Computed values

## Ni5Al3Si2 (I4/m)
DFT (PBE) results
bulk elastic modulus: 174 GPa

## ordered PbTe0.5Se0.5 (P4/mmm, #123)
DFT (PBEsol) results
bulk elastic modulus: 49 GPa

## GdPt8Sn (Amm2, #38)
r2SCAN meta-GGA results
bulk elastic modulus: 209 GPa

## CaMn2B6 (Immm, #71)
r2SCAN meta-GGA results
bulk elastic modulus: 183 GPa

## Al2GaN3 (Immm, #71)
DFT (PBEsol) results
bulk elastic modulus: 254 GPa

## TaVC (P3m1, #156)
DFT (PBEsol) results
bulk elastic modulus: 249 GPa

## Rb4Ga4Sn19 (P-43n, #218)
r2SCAN+rVV10 results
bulk elastic modulus: 42 GPa

## GaBAsSb (R3m, #160), biaxial ε_∥ = +1.6%, (0001) plane
DFT (PBEsol) results
bulk elastic modulus: 74 GPa

## GdMnSi (P4/nmm, #129)
r2SCAN meta-GGA results
bulk elastic modulus: 80 GPa

## ordered Si0.125Ge0.875 (P-43m, #215)
PET-MAD-S 1.6 (machine-learned potential) results
bulk elastic modulus: 65 GPa

## ordered InP0.75Sb0.25 (I-42m, #121)
GFN1-xTB (tight binding) results
bulk elastic modulus: 63 GPa

## TlAgCdSe2 (P3m1)
r2SCAN+rVV10 results
bulk elastic modulus: 38 GPa

## Ni4GaGe (Pmn21, #31)
r2SCAN meta-GGA results
bulk elastic modulus: 191 GPa

## wurtzite cadmium sulfide, pressurized to 1.5 GPa
PET-OMAD-S (machine-learned potential) results
bulk elastic modulus: 67 GPa
expt.: CdS (P63mc) at ambient pressure: bulk modulus = 62 GPa

## YRh3Al (Pm-3m)
DFT-LDA results
bulk elastic modulus: 143 GPa

## RuPo2 (Pnnm)
r2SCAN+rVV10 results
bulk elastic modulus: 102 GPa

## Ta2NbN3 (P-6m2)
DFT (PBEsol) results
bulk elastic modulus: 355 GPa

## FeB-type zirconium monogermanide
r2SCAN meta-GGA results
bulk elastic modulus: 132 GPa

## ScInN2 (R-3m)
DFT (PBE) results
bulk elastic modulus: 179 GPa

## aluminum nitride, pressurized to 4.5 GPa
DFT (PBEsol) results
bulk elastic modulus: 219 GPa
expt.: AlN (P63mc) at ambient pressure: bulk modulus = 200 GPa (polycrystal, ultrasonic)

## CsCeCdSe3 (Cmcm, #63)
r2SCAN meta-GGA results
bulk elastic modulus: 22 GPa

## Zr3GeO8 (I-42m)
r2SCAN meta-GGA results
bulk elastic modulus: 219 GPa

## NiCuSn (I4mm, #107)
DFT (PBEsol) results
bulk elastic modulus: 138 GPa

## Al3P2As (P3m1, #156)
DFT (PBE) results
bulk elastic modulus: 77 GPa

## TaWN (P4/nmm, #129)
PET-OMAD-S (machine-learned potential) results
bulk elastic modulus: 321 GPa

## CsCl-type RuSi (Pm-3m)
PET-OMAD-S (machine-learned potential) results
bulk elastic modulus: 250 GPa

## HfZr2NbN4 (P-6m2, #187)
r2SCAN meta-GGA results
bulk elastic modulus: 279 GPa

## WMoGe2Si2 (P4mm)
MACE-MPA-0 (machine-learned potential) results
bulk elastic modulus: 203 GPa

## TiMoSi (P3m1, #156)
PET-OMat-S (machine-learned potential) results
bulk elastic modulus: 138 GPa

## Sc3RhAu2 (P-3m1, #164)
PET-OMAD-S (machine-learned potential) results
bulk elastic modulus: 118 GPa

## TiSiC2 (P3m1, #156)
DFT (PBEsol) results
bulk elastic modulus: 180 GPa

## ordered In0.25Ga0.75Sb (P-43m, #215)
DFT-LDA results
bulk elastic modulus: 54 GPa